monoclinic Cu2CdSnSSe3 (space group Cm), +2% uniaxial strain along [010]
functional: r²SCAN
unit cell dimension a: 8.178 Å
lattice constant b: 8.346 Å
c lattice constant: 6.903 Å
D_calc: 5.465 g/cm3
mean nearest-neighbor separation: 2.403 Å
minimum distance from Cu to its nearest neighbors: 2.284 Å

tetragonal FePt5Zn4 (space group P4/mmm)
functional: PBEsol
unit cell dimension a: 2.810 Å
c lattice constant: 17.59 Å
D_calc: 15.46 g/cm3
mean nearest-neighbor separation: 2.649 Å

monoclinic tin hexaselenohypodiphosphate (Sn2P2Se6) (space group P21/c)
functional: HSE06+D3
unit cell dimension a: 6.699 Å
lattice constant b: 7.565 Å
c lattice constant: 11.499 Å
β angle: 124.63 °
measured: a = 6.808, b = 7.682, c = 11.667 Å (single crystal, 293 K, single-crystal X-ray diffraction, on the paper's own axes)

C40 vanadium disilicide, +1% uniaxial strain along [0001]
functional: r²SCAN
unit cell dimension a: 4.527 Å
c lattice constant: 6.385 Å
D_calc: 4.709 g/cm3
mean nearest-neighbor separation: 2.489 Å
minimum distance from V to its nearest neighbors: 2.506 Å
maximum first-shell V–neighbour separation r_max: 2.645 Å
measured: unstrained VSi2 (C40, P6222): a = 4.572, c = 6.373 Å; unstrained VSi2 (CrSi2 type, P6222): density = 4.71 g/cm³ (X-ray)

hexagonal Fe6BGe2 (space group P-62m)
functional: PBEsol
unit cell dimension a: 6.226 Å
c lattice constant: 2.944 Å
D_calc: 8.253 g/cm3
mean nearest-neighbor separation: 2.248 Å

monoclinic Sc2GaAlN4 (space group P2/m)
functional: r²SCAN
unit cell dimension a: 5.253 Å
lattice constant b: 3.079 Å
c lattice constant: 5.338 Å
D_calc: 4.962 g/cm3
mean nearest-neighbor separation: 2.131 Å
angle β between the conventional lattice vectors a and c: 109.8 °

alpha-beryllium monoxide
functional: r²SCAN
unit cell dimension a: 2.690 Å
c lattice constant: 4.370 Å
D_calc: 3.032 g/cm3
mean nearest-neighbor separation: 1.643 Å
minimum distance from Be to its nearest neighbors: 1.643 Å
maximum first-shell Be–neighbour separation r_max: 1.650 Å
measured: a = 2.698, c = 4.38 Å (wurtzite, 298 K), density = 3 g/cm³ (fiber)

orthorhombic Na2Ga2GeS6 (space group Fdd2)
functional: r²SCAN
unit cell dimension a: 12.597 Å
lattice constant b: 22.696 Å
c lattice constant: 7.337 Å
measured: a = 12.405, b = 22.73, c = 7.274 Å (293 K, diffraction, on the paper's own axes)

Nb3TaVN5 (space group Cm), -2% biaxial strain in the (001) plane
functional: r²SCAN
unit cell dimension a: 7.441 Å
lattice constant b: 2.862 Å
c lattice constant: 9.974 Å
D_calc: 9.501 g/cm3
mean nearest-neighbor separation: 2.147 Å
minimum distance from Nb to its nearest neighbors: 2.133 Å

La3B2N4, (100) film, about 7 Å thick
functional: PBEsol
unit cell dimension a: 6.365 Å
lattice constant b: 10.91 Å
mean nearest-neighbor separation: 1.774 Å
thickness between the outermost atoms: 5.633 Å

zinc aluminate spinel (space group Fd-3m)
functional: HSE06
unit cell dimension a: 8.089 Å
D_calc: 4.602 g/cm3
mean nearest-neighbor separation: 1.918 Å
minimum distance from O to its nearest neighbors: 1.913 Å
maximum first-shell O–neighbour separation r_max: 1.953 Å
measured: a = 8.12 Å (gahnite, spinel), density = 4.62 g/cm³ (gahnite, 298 K, specific gravity)

monoclinic C14H24N2NiO15P4 (space group C2/c), at 1 GPa
functional: r2SCAN+rVV10
unit cell dimension a: 18.53 Å
lattice constant b: 17.25 Å
c lattice constant: 7.034 Å
D_calc: 2.023 g/cm3
mean nearest-neighbor separation: 1.170 Å
minimum distance from N to its nearest neighbors: 1.331 Å

SnGe5SeTe5 (space group P1), Cu substituting for Sn, 1 in 4
functional: PBEsol
unit cell dimension a: 4.122 Å
lattice constant b: 7.230 Å
c lattice constant: 11.30 Å
relative change in volume per atom: -1.349 %

Nb2Al3 (space group Fdd2), Zn substituting for Al (10-fold site), 1 in 18
functional: r²SCAN
unit cell dimension a: 9.185 Å
lattice constant b: 13.22 Å
c lattice constant: 5.325 Å
mean distance between the dopant and its 10 nearest neighbours: 2.737 Å
relative change in volume per atom: -0.259 %

orthorhombic lutetium orthotantalate (LuTaO4) (space group Cmc21)
functional: r²SCAN
unit cell dimension a: 3.819 Å
lattice constant b: 15.31 Å
c lattice constant: 5.360 Å
D_calc: 8.900 g/cm3
mean nearest-neighbor separation: 1.994 Å
minimum distance from Ta to its nearest neighbors: 1.863 Å
measured: LuTaO4 (phase not stated): density = 9.75 g/cm³

tetragonal BaCuAlSi2 (space group I-4m2), +0.8% uniaxial strain along [001]
functional: r²SCAN
unit cell dimension a: 4.382 Å
c lattice constant: 10.37 Å
D_calc: 4.737 g/cm3
mean nearest-neighbor separation: 2.707 Å
minimum distance from Si to its nearest neighbors: 2.532 Å
maximum first-shell Si–neighbour separation r_max: 2.561 Å

orthorhombic AgTlSe (space group Pnma), -1.6% biaxial strain in the (010) plane
functional: HSE06
unit cell dimension a: 8.327 Å
lattice constant b: 4.746 Å
c lattice constant: 7.502 Å
D_calc: 8.765 g/cm3
mean nearest-neighbor separation: 2.861 Å
minimum distance from Ag to its nearest neighbors: 2.668 Å
measured: AgTlSe (Pnma): a = 7.476, b = 4.638, c = 8.69 Å (diffraction, on the paper's own axes); unstrained AgTlSe (TiNiSi type, Pnma): density = 8.93 g/cm³ (X-ray diffraction)

rhombohedral Ti2Te3 (space group R-3)
functional: PBEsol
unit cell dimension a: 6.635 Å
c lattice constant: 18.75 Å
D_calc: 6.668 g/cm3
mean nearest-neighbor separation: 2.740 Å

tetragonal Ag2Cu2O3 (space group I41/amd)
functional: r²SCAN
unit cell dimension a: 5.886 Å
c lattice constant: 10.72 Å
D_calc: 6.993 g/cm3
mean nearest-neighbor separation: 1.969 Å
measured: a = 5.898, c = 10.714 Å (single crystal, single-crystal X-ray diffraction)

rhombohedral ordered Ge0.625Si0.375 (space group R3m), +1.2% uniaxial strain along [11-20]
functional: HSE06
unit cell dimension a: 3.952 Å
c lattice constant: 38.62 Å
D_calc: 4.236 g/cm3
mean nearest-neighbor separation: 2.406 Å
minimum distance from Si to its nearest neighbors: 2.400 Å
maximum first-shell Si–neighbour separation r_max: 2.425 Å

monoclinic Cu2B2S3Se (space group C2), +2% biaxial strain in the (001) plane
functional: r²SCAN
unit cell dimension a: 10.64 Å
lattice constant b: 5.114 Å
c lattice constant: 5.056 Å
D_calc: 4.455 g/cm3
mean nearest-neighbor separation: 2.058 Å
minimum distance from Cu to its nearest neighbors: 2.264 Å

orthorhombic MnAl6 (space group Cmcm), -0.75% uniaxial strain along [001]
functional: r²SCAN
unit cell dimension a: 7.492 Å
lattice constant b: 6.420 Å
c lattice constant: 8.666 Å
D_calc: 3.455 g/cm3
mean nearest-neighbor separation: 2.480 Å
minimum distance from Mn to its nearest neighbors: 2.414 Å
measured: MnAl6 (Cmcm): a = 7.552, b = 6.498, c = 8.87 Å (on the paper's own axes); unstrained MnAl6 (Cmcm): density = 3.3065 g/cm³ (single crystal, contains slight Zn, Zn0.03Mn0.96Al6, X-ray density)

D022 titanium trialuminide
functional: PBEsol
unit cell dimension a: 3.817 Å
c lattice constant: 8.556 Å
measured: a = 3.849 Å (tetragonal)

monoclinic Ca3La3Pd4 (space group C2)
functional: r²SCAN
unit cell dimension a: 11.21 Å
lattice constant b: 11.48 Å
c lattice constant: 4.165 Å